Computed values

Q: What does DFT-r2SCAN give for monoclinic neodymium aluminum borate (space group C2/c, No. 15) (temperature: 300 K)?
A: The cubic-to-harmonic force ratio in percent at classical thermal displacements is 12, the percentage contribution of four-phonon processes to the scattering of heat-carrying phonons is 8 and the tunnelling contribution as a percentage of thermal conductivity is 10.

Q: What does r2SCAN+rVV10 give for monoclinic As₂Se₃(010) with a cubic LuPd(110) overlayer (remark: this method failed a lab check: work of separation)?
A: The ideal work of separation is 1.87 J/m2.

Q: What does DFT-HSE06 give for tetragonal Hf₂Ge (space group I4/mcm, No. 140)?
A: The theoretical Eg is 0.00 eV.
When it is measured, the band gap is 0 eV (metallic, no gap).

Task: estimate the r2SCAN+rVV10 result for triclinic C₈H₂₄Cl₂CuN₄O₈ (space group P1̄, No. 2).
Answer: elastic stiffness C11 25.2 GPa, elastic stiffness C12 13.5 GPa, elastic stiffness C13 9.1 GPa, elastic stiffness C22 36.8 GPa, elastic stiffness C23 11.9 GPa and elastic stiffness C33 18.1 GPa

Q: What does DFT-r2SCAN give for tetragonal Ca₄Au₃Bi (space group I4/mmm, No. 139)?
A: The interband contribution to ε2 at 3 eV is 5.1 and the interband contribution to ε2 at 5 eV is 5.5.

Q: What does r2SCAN+rVV10 with HSE06 band edges give for cubic GeTe(100) on cubic Th₃P₄(100)?
A: The valence-band edge of GeTe above that of Th₃P₄ is 0.19 eV and the conduction-band edge of GeTe above that of Th₃P₄ is -0.08 eV.

Task: estimate the r2SCAN+rVV10 result for orthorhombic Fe₂BiSbO₈ (space group Immm, No. 71) (+2.4% strain along [100], no Poisson relaxation).
Answer: theoretical Eg 0.43 eV

Q: What does r2SCAN+rVV10 give for C16H11BrO2 (space group P-1)?
A: The elastic stiffness C44 is 6.3 GPa, the elastic stiffness C55 is 2.3 GPa, the elastic stiffness C66 is 4.7 GPa, the elastic stiffness C14 is 0.4 GPa, the elastic stiffness C15 is -0.7 GPa and the elastic stiffness C16 is 2.1 GPa.